DFT results

According to r2SCAN, beta-copper(II) orthovanadate has an average linear thermal expansion coefficient at 300 K of 10.1 ×10⁻⁶ K⁻¹, a direction-averaged linear thermal expansivity at 300 K from a full quasi-harmonic calculation of 11.2 ×10⁻⁶ K⁻¹, a thermodynamic Gruneisen parameter (300 K) of 0.63, a (∂P/∂T)_V at 300 K of 1.7 MPa/K, a zero-point volume expansion of 0.52 % of volume and a mean atomic volume Vat (T = 300 K) of 11.61 Å3/atom. Experimentally, it has a volume of 11.40 Å³/atom (diffraction).
At the r2SCAN level, α-Zn2V2O7 (C2/c) shows an average linear thermal expansion coefficient at 300 K of 1.5 ×10⁻⁶ K⁻¹, an average linear CTE (300–1000 K) of 2.7 ×10⁻⁶ K⁻¹, a direction-averaged linear thermal expansivity at 300 K from a full quasi-harmonic calculation of 1.5 ×10⁻⁶ K⁻¹, a thermodynamic Gruneisen parameter (300 K) of 0.10, a (∂P/∂T)_V at 300 K of 0.23 MPa/K and a zero-point volume expansion of 0.55 % of volume.
At the r2SCAN level, Ir3Si (I4/mcm) shows an average linear thermal expansion coefficient at 300 K of 7.3 ×10⁻⁶ K⁻¹, an average linear CTE (300–1000 K) of 7.8 ×10⁻⁶ K⁻¹, a direction-averaged linear thermal expansivity at 300 K from a full quasi-harmonic calculation of 7.7 ×10⁻⁶ K⁻¹, an electronic contribution to the thermal expansion coefficient of 0.1 ×10⁻⁶ K⁻¹, a thermodynamic Gruneisen parameter (300 K) of 2.48 and a (∂P/∂T)_V at 300 K of 7.0 MPa/K.
At the r2SCAN level, LiMgPdSn-type MnFeCoSi shows an average linear thermal expansion coefficient at 300 K of 8.9 ×10⁻⁶ K⁻¹, an average linear CTE (300–1000 K) of 10.0 ×10⁻⁶ K⁻¹, a direction-averaged linear thermal expansivity at 300 K from a full quasi-harmonic calculation of 9.3 ×10⁻⁶ K⁻¹, an electronic contribution to the thermal expansion coefficient of 0.1 ×10⁻⁶ K⁻¹, a thermodynamic Gruneisen parameter (300 K) of 1.81 and a (∂P/∂T)_V at 300 K of 6.2 MPa/K.
According to r²SCAN+rVV10, Mo2Se3S (P3m1) has an average linear thermal expansion coefficient at 300 K of 7.9 ×10⁻⁶ K⁻¹, an average linear CTE (300–1000 K) of 8.3 ×10⁻⁶ K⁻¹, a direction-averaged linear thermal expansivity at 300 K from a full quasi-harmonic calculation of 8.3 ×10⁻⁶ K⁻¹, a thermodynamic Gruneisen parameter (300 K) of 0.49, a (∂P/∂T)_V at 300 K of 0.90 MPa/K and a zero-point volume expansion of 0.32 % of volume.
According to r2SCAN, LaCrGe3 (P6_3/mmc) has an average linear thermal expansion coefficient at 300 K of 15.4 ×10⁻⁶ K⁻¹, an average linear CTE (300–1000 K) of 16.0 ×10⁻⁶ K⁻¹, a direction-averaged linear thermal expansivity at 300 K from a full quasi-harmonic calculation of 16.7 ×10⁻⁶ K⁻¹, an electronic contribution to the thermal expansion coefficient of 0.1 ×10⁻⁶ K⁻¹, a thermodynamic Gruneisen parameter (300 K) of 1.69 and a (∂P/∂T)_V at 300 K of 3.4 MPa/K.